Q: What does r2SCAN give for orthorhombic ScOs3B4 (space group Cmcm)?
A: The C44 is 163 GPa, the C55 is 154 GPa and the C66 is 224 GPa.

When KN3 (I4/mcm) is measured, the C13 is 11.7 GPa (ultrasonic), the C33 is 32.3 GPa (ultrasonic) and the C44 is 8.8 GPa (ultrasonic).
Task: estimate the r2SCAN result for tetragonal KN3.
Answer: C11 50.5 GPa, C12 19.0 GPa, C13 12.9 GPa, C33 34.4 GPa, C44 10.9 GPa and C66 20.2 GPa

Task: estimate the r2SCAN result for monoclinic CuMnGaSe3 (space group Cm).
Answer: C44 29.2 GPa, C55 25.4 GPa, C66 16.1 GPa, C15 -3.1 GPa, C25 -6.9 GPa and C35 9.9 GPa

Task: estimate the r2SCAN result for orthorhombic LaScSi3 (space group Cmcm).
Answer: C44 35.7 GPa, C55 83.4 GPa and C66 58.4 GPa

Q: What does r2SCAN give for rhombohedral Y2Ni16Al (space group R3m)?
A: The C11 is 287 GPa, the C12 is 122 GPa, the C13 is 102 GPa, the C33 is 320 GPa, the C44 is 73.0 GPa and the C14 is -3.3 GPa.

Task: estimate the r2SCAN result for monoclinic Y4Rh4Ga (space group C2/m).
Answer: C44 27.9 GPa, C55 45.9 GPa, C66 34.9 GPa, C15 5.7 GPa, C25 -5.6 GPa and C35 -2.8 GPa

Task: estimate the r2SCAN result for monoclinic TiCoPd (space group C2/m).
Answer: C11 279 GPa, C12 123 GPa, C13 134 GPa, C22 202 GPa, C23 150 GPa and C33 242 GPa

Q: What does r2SCAN give for L21 SmAg2In?
A: The C11 is 103 GPa, the C12 is 72.6 GPa and the C44 is 38.9 GPa.

Task: estimate the r²SCAN+rVV10 result for Nb3Se5Cl7 (space group P21/m).
Answer: C11 19.5 GPa, C12 10.7 GPa, C13 12.7 GPa, C22 87.8 GPa, C23 12.6 GPa and C33 28.5 GPa

Task: estimate the r2SCAN result for rhombohedral Sm3Rh2 (space group R-3).
Answer: C15 1.3 GPa

Q: What does r2SCAN give for Zr2CuGe2 (space group C2/m)?
A: The C11 is 241 GPa, the C12 is 103 GPa, the C13 is 63.0 GPa, the C22 is 219 GPa, the C23 is 110 GPa and the C33 is 259 GPa.

Q: What does r²SCAN+U give for CrV5(PO4)6 (space group P1)?
A: The C45 is -1.7 GPa, the C46 is 5.1 GPa and the C56 is 12.1 GPa.

Task: estimate the r2SCAN result for Mg3Pd (space group P63/mmc).
Answer: C11 97.7 GPa, C12 58.3 GPa, C13 37.1 GPa, C33 114 GPa and C44 13.3 GPa

Task: estimate the r2SCAN result for monoclinic Ag8Zn2Al (space group C2/m).
Answer: C46 0.4 GPa

Q: What does r2SCAN give for tetragonal K5V3O10 (space group P41212)?
A: The C11 is 59.8 GPa, the C12 is 22.6 GPa, the C13 is 20.2 GPa, the C33 is 51.2 GPa, the C44 is 15.0 GPa and the C66 is 16.7 GPa.

Q: What does r2SCAN give for monoclinic Mg2RhSn2 (space group C2/m)?
A: The C46 is -1.9 GPa.

Q: What does r2SCAN give for trigonal SrMgAg2Al2 (space group P-3m1)?
A: The C11 is 128 GPa, the C12 is 43.4 GPa, the C13 is 21.7 GPa, the C33 is 89.3 GPa, the C44 is 23.5 GPa and the C14 is 2.6 GPa.

Q: What does r²SCAN+rVV10 give for monoclinic In3AsP2 (space group Cc)?
A: The C44 is 28.2 GPa, the C55 is 28.0 GPa, the C66 is 35.7 GPa, the C15 is 10.7 GPa, the C25 is -10.6 GPa and the C35 is 0.0 GPa.

Q: What does r2SCAN give for monoclinic InMo2O7F (space group P2/c)?
A: The C44 is 54.4 GPa, the C55 is 37.1 GPa, the C66 is 23.2 GPa, the C15 is 1.3 GPa, the C25 is 1.9 GPa and the C35 is -4.3 GPa.

Task: estimate the r²SCAN+rVV10 result for monoclinic Au2SbS2 (space group C2/m).
Answer: C11 35.2 GPa, C12 22.2 GPa, C13 22.8 GPa, C22 75.9 GPa, C23 37.4 GPa and C33 41.4 GPa

Task: estimate the r²SCAN+U result for monoclinic V3O5F (space group Pc).
Answer: C44 114 GPa, C55 116 GPa, C66 162 GPa, C15 -6.0 GPa, C25 -1.2 GPa and C35 0.9 GPa

Q: What does r2SCAN give for monoclinic Ba3Ga2Sn4 (space group C2/m)?
A: The C11 is 78.5 GPa, the C12 is 10.1 GPa, the C13 is 20.1 GPa, the C22 is 85.4 GPa, the C23 is 31.2 GPa and the C33 is 64.9 GPa.

Task: estimate the r²SCAN+U and HSE06 result for monoclinic Ca2Mn2Si4O11(OH)4·2H2O (space group C2).
Answer: C46 0.0 GPa

Task: estimate the r²SCAN+rVV10 and r²SCAN result for Ag2HgGeTeS3 (space group Cm).
Answer: C11 87.3 GPa, C12 28.0 GPa, C13 45.5 GPa, C22 69.3 GPa, C23 39.0 GPa and C33 61.6 GPa

Q: What does r2SCAN give for orthorhombic Mn5Co6Ge (space group Immm)?
A: The C11 is 393 GPa, the C12 is 153 GPa, the C13 is 75.0 GPa, the C22 is 318 GPa, the C23 is 151 GPa and the C33 is 394 GPa.

Task: estimate the r²SCAN+rVV10 result for BiSb5 (space group Cc).
Answer: C44 30.0 GPa, C55 30.0 GPa, C66 32.4 GPa, C15 -18.9 GPa, C25 18.7 GPa and C35 0.0 GPa

Task: estimate the r2SCAN result for orthorhombic GeSe (space group Pmmn).
Answer: C44 4.6 GPa, C55 34.3 GPa and C66 26.4 GPa

Task: estimate the r2SCAN result for triclinic Na2UW2O10 (space group P-1).
Answer: C11 61.6 GPa, C12 46.5 GPa, C13 35.5 GPa, C22 184 GPa, C23 63.9 GPa and C33 131 GPa

Q: What does r2SCAN give for tetragonal TiCo4Ga5 (space group P4/mmm)?
A: The C11 is 246 GPa, the C12 is 116 GPa, the C13 is 133 GPa, the C33 is 219 GPa, the C44 is 121 GPa and the C66 is 104 GPa.

Task: estimate the r2SCAN result for monoclinic Zr3Ni2Si4 (space group C2/m).
Answer: C11 256 GPa, C12 122 GPa, C13 103 GPa, C22 302 GPa, C23 108 GPa and C33 279 GPa

Q: What does r2SCAN give for SrCa3Sn4O12 (space group Pm)?
A: The C46 is 0.6 GPa.

Task: estimate the r²SCAN+rVV10 result for monoclinic La6S5 (space group C2/m).
Answer: C44 52.2 GPa, C55 54.5 GPa, C66 37.8 GPa, C15 -21.0 GPa, C25 21.2 GPa and C35 -0.2 GPa